Tables give the first ionisation energy of krypton (Kr) as 14.00 eV.

Platinum (Pt)'s first ionisation energy is 8.96 eV.

The first ionisation energy of beryllium (Be) is 9.32 eV.

The element nitrogen (N) has a first ionisation energy of 14.53 eV.